[PBEsol] β-strontium cyanamide: ΔEf = -0.88 eV atom⁻¹; vs experiment: SrCN2 (phase not stated): formation enthalpy = -72.5 kcal/mol (298 K)
[r2SCAN] BaNiAl (P213): ΔEf = -0.22 eV atom⁻¹
[r2SCAN] orthorhombic VAg (Pmma, #51): ΔEf = 0.44 eV atom⁻¹
[r2SCAN+rVV10] rhombohedral MgCN₂ (magnesium cyanamide) (R3̄m, #166): ΔEf = -0.79 eV atom⁻¹; vs experiment: formation enthalpy = -60.3 kcal/mol, or -0.654 eV/atom (298 K)
[r2SCAN] orthorhombic Ba₃Cu₂O₅ (P222₁, #17): ΔEf = -1.95 eV atom⁻¹
[r2SCAN] trigonal Sr₂H₃Cl (P3̄m1, #164): ΔEf = -1.23 eV atom⁻¹
[r2SCAN+rVV10] orthorhombic Mg₆RhBi₂ (Immm, #71): ΔEf = -0.25 eV atom⁻¹
[r2SCAN] orthorhombic Li₂SbAsS₄ (Imma, #74): ΔEf = -0.65 eV atom⁻¹
[r2SCAN+rVV10] orthorhombic Be₂CON₂ (Pmn2₁, #31): ΔEf = -1.42 eV atom⁻¹
[r2SCAN+U+rVV10] monoclinic NaAgFeBr₅ (C2/c, #15): ΔEf = -0.83 eV atom⁻¹
[r2SCAN] tetragonal CeAgSe₂ (I4₁md, #109): ΔEf = -1.40 eV atom⁻¹
[r2SCAN] tetragonal Pd₈In₂Te (P4/mmm, #123): ΔEf = -0.47 eV atom⁻¹
[SCAN+rVV10] tetragonal BaPt₂As₂ (I4/mmm, #139) (remark: doubtful: it includes the strain energy of another functional's geometry): ΔEf = -0.91 eV atom⁻¹
[r2SCAN+rVV10] monoclinic NH₄HCO₂ (Pc, #7): ΔEf = -0.75 eV atom⁻¹; vs experiment: formation enthalpy = -567.5 kJ/mol (quoted from a thermochemical compilation)
[r2SCAN] MgCd2ZnTe4 (I-42m): ΔEf = -0.69 eV atom⁻¹
[r2SCAN] tetragonal Mg₃MnPd₁₂ (P4/mmm, #123): ΔEf = -0.44 eV atom⁻¹